Computed values

Crystal	Space group	System	Functional	Remark	Result	measured
KBiO2	C2/c	-	r²SCAN	-	crystal density 6.08 g cm⁻³; energy relative to competing phases -42 meV/atom; crystal binding energy relative to isolated atoms 3.70 eV atom⁻¹	-
β-indium sulfide	-	In_S defect, Wyckoff position 16h (0, 0.01, 0.08)	HSE	further charges may be stable	charge-state transition level (+3/+2) referenced to the VBM 1.72 eV; charge-state transition level (+3/+2) under the CBM 0.15 eV; charge-state transition level (+2/+1) referenced to the VBM 1.80 eV; charge-state transition level (+2/+1) under the CBM 0.07 eV; charge-state transition level (+1/0) referenced to the VBM 1.85 eV; charge-state transition level (+1/0) under the CBM 0.02 eV	-
GdCo2Ge2	I4/mmm	-	r²SCAN, with independent particles	-	optical constant k of the film at 365 nm 2.21; 365 nm refractive index (RI) of the film 2.49	-
6H-zinc sulfide	-	-	r²SCAN	-	shear modulus 35.7 GPa; elastic modulus 92.9 GPa; Poisson ratio (ν) 0.30; crystal density 4.13 g cm⁻³; bulk modulus under hydrostatic loading 78.5 GPa; universal anisotropy index (5G_V/G_R + K_V/K_R − 6) 0.17	density 4.099 g/cm³ (6H); ZnS (F-43m): shear modulus 30.9 GPa (isotropic average of measured elastic constants); ZnS (phase not stated): Young's modulus 74 GPa (standard grade), bulk modulus 80.41 GPa (273 K); ZnS (sphalerite, F-43m): Poisson's ratio 0.29 (CVD material)
HfZr2NbO8	I4/mmm	-	MACE-MPA-0 (machine-learned potential)	-	lowest optical phonon frequency at Γ (imaginary shown as negative) -203.8 cm-1	-
orthorhombic AgCNS	-	ε_[001] = -1%, uniaxial	evGW0@r²SCAN	-	calculated energy gap 4.1 eV	AgCNS (C2/c): band gap 3.4 eV (powder, nanostructure, diffuse reflectance)
Cs2SrBr2Cl2	I4/mmm	-	r²SCAN+rVV10	-	minimum Sr–Cl interatomic distance 2.79 angstrom; minimum Sr–Br interatomic distance 3.01 angstrom; minimum Cs–Br interatomic distance 3.53 angstrom	-
PtSnO4	P2/m	-	r²SCAN	-	net magnetic moment μ 0.0 Bohr magnetons per atom	-
RbCaFe2Br8	P-1	-	r²SCAN+U+rVV10	-	rubidium electric field gradient (V_zz) -0.85 ×10²¹ V/m²; Rb quadrupolar asymmetry parameter η_Q 0.87; magnitude of e²qQ/h at the Rb site 2.76 MHz; Rb NQR frequency ν_NQR (highest line) 1.54 MHz	-
fluorite-type calcium fluoride	-	vacancy-mediated O diffusion on the F sublattice, neutral charge state	r²SCAN	this method missed its lab check	migration energy E_m for 3D transport 0.99 eV	-
Be3CdZn3Te7	R3m	-	r²SCAN+D3(BJ)-ATM	-	directionally averaged hole effective mass (harmonic mean) 0.434 m0	-
NbNi4Pt	F-43m	-	r²SCAN+SOC	-	magnetization due to electron spin 0.17 T	-
BeSnSb2	I-42d	-	r²SCAN+rVV10	-	bulk elastic modulus 54 GPa	-
Ta5MoN6	P-6	neutral N vacancy, 36-atom cell, from the pure elements	r²SCAN	-	defect formation energy 2.6 eV	-
Ag3Al5S9	P21	-	HSE	-	calculated energy gap 3.0 eV	-
SrYNi2As2	P-3m1	-	r²SCAN	-	density of states at the Fermi level 0.28 per eV per atom	-